Simulation summary

Within r²SCAN, TaRhSn (space group F-43m) is found to have a r2SCAN gap without the coupling of 1.22 eV. Within r²SCAN, ZnCdMg2Se4 (space group I-42m, tetragonal) is found to have a r2SCAN gap without the coupling of 2.28 eV. Within r²SCAN, Ba2Bi2O5 (space group P21/c) is found to have a r2SCAN gap without the coupling of 2.33 eV. Rb3Bi2Br3Cl6 (space group P321) was studied in r²SCAN, where its r2SCAN gap without the coupling equals 3.30 eV. RuSeS (space group P213, cubic) was studied in r²SCAN, where its r2SCAN gap without the coupling equals 0.65 eV. Within r²SCAN, TiOF2 (space group C2221) is found to have a r2SCAN gap without the coupling of 3.83 eV. As measured, TiOF2 (cubic, Pm-3m) has a band gap of 2.97 eV (powder, UV-Vis diffuse reflectance). C15H11FO (space group P-1) was studied in r²SCAN, where its r2SCAN gap without the coupling equals 2.44 eV. Within r²SCAN, AgAtCl2 (space group C2/m, monoclinic) is found to have a r2SCAN gap without the coupling of 0.69 eV.